A configurationally random alloy of PtCu$_{0.75}$Fe$_{2.25}$ (space group Pm$\bar{3}$m, cubic) was studied in DFT (r2SCAN), where its formation energy from the elements equals -0.15 eV per atom.
TiAu$_{4}$ (space group I4/m, tetragonal) was studied in DFT (LDA) (remark: doubtful: it includes the strain energy of another functional's geometry), where its formation energy from the elements equals -0.32 eV per atom.
Within PET-OMat-S (machine-learned potential), HgAl2Se4 (space group P-42m) is found to have a mean atomic volume of 26.8 A^3/atom. Experimentally, HgAl2Se4 (I-4) has a volume of 24.99 Å³/atom (diffraction).
GaSbO$_{3}$ (space group Pcca, orthorhombic) was studied in r²SCAN shifted to the HSE06 gap, where its RI (long-wavelength limit) equals 2.12, its clamped-ion dielectric permittivity ε(∞) equals 4.50, its refractive index n (λ = 589 nm) equals 2.20, its Δn (long-wavelength limit) equals 0.143, its birefringence value (Δn) at λ = 589 nm equals 0.168 and its threshold energy for direct absorption of 1 per micrometer equals 3.37 eV.
Within DFT (r2SCAN), AgZn$_{2}$Ga$_{4}$ (space group P1, triclinic) is found to have a mean atomic volume of 17.5 A^3/atom.
Within DFT (r2SCAN), Ba$_{6}$IrPt$_{2}$Au (space group R3, rhombohedral) is found to have a bulk elastic modulus of 27 GPa.
CsBrF$_{2}$ (space group R$\bar{3}$m, rhombohedral) (biaxially strained by +1.5% in the (0001) plane, cell otherwise fixed) was studied in DFT-PBEsol (remark: without LO-TO splitting), where its maximum zone-center phonon frequency (no LO-TO splitting) equals 448 cm^-1.
Within r²SCAN+rVV10, Cs$_{2}$TlAs (space group Amm2, orthorhombic) is found to have a computed electronic band gap of 0.44 eV.
Dy on the Mg site in Mg$_{2}$HfO$_{4}$ (space group C2/m, monoclinic) was studied in r²SCAN with HSE06 band edges (remark: further charges may be stable), where its zero-phonon line energy E$_{ZPL}$ for capture of a hole by the defect with charge 0 equals 4.64 eV, its Franck–Condon relaxation energy on hole trapping by the 0 charge state equals 1.37 eV, its avg. phonon energy (h⁺ capture at q = 0) equals 56 meV, its lower bound on the Huang–Rhys factor S for hole capture in charge state 0 equals 24.7, its classical energy barrier for hole capture by multiphonon emission at charge 0 equals 1.94 eV and its luminescence band maximum for radiative capture of a hole by the defect with charge 0 equals 3.27 eV.
the (100) CuBeO$_{2}$ surface (space group P4$_{2}$/mmc, tetragonal) was studied in DFT (r2SCAN), where its E$_{vac}$ − E$_{F}$ equals 5.32 eV.
CuSbSe$_{2}$ (space group Cm, monoclinic) was studied in r²SCAN+rVV10, where its Fermi-level DOS including spin-orbit effects equals 0.10 per eV per atom.
HoMoB$_{4}$ (space group Pbam, orthorhombic) was studied in DFT (r2SCAN), where its hole effective mass along c equals 0.22 m₀, its effective hole mass parallel to a equals 0.68 m₀ and its b-axis hole effective mass equals 2.3 m₀.
Within r²SCAN+U, LiNiSnO$_{4}$ (space group Imma, orthorhombic) is found to have an average electron effective mass of 2.30 m₀.
Sr$_{2}$MnO$_{3}$ (space group Immm, orthorhombic) (+1% strain along the [010] axis, no transverse cell relaxation) was studied in DFT (r2SCAN), where its lowest optical phonon frequency at Γ (imaginary shown as negative) equals 123.1 cm^-1.
Er on the Cu site in Cu$_{2}$ScGaO$_{4}$ (space group P$\bar{3}$m1, trigonal) was studied in r²SCAN with HSE06 band edges (remark: further charges may be stable; 4f levels left out), where its double donor level (2+/+) above E$_{v}$ equals 2.29 eV, its double donor level (2+/+) below E$_{c}$ equals 0.23 eV, its donor level (+/0) above E$_{v}$ equals 2.46 eV and its donor ionization energy (+/0) equals 0.06 eV.
Sc$_{2}$Rh$_{2}$Ga$_{3}$Ge (space group Cm, monoclinic) was studied in DFT (r2SCAN), where its reflectance at 450 nm equals 47 %, its reflectance at 550 nm equals 44 %, its reflectance at 633 nm equals 54 % and its reflectance at 650 nm equals 55 %.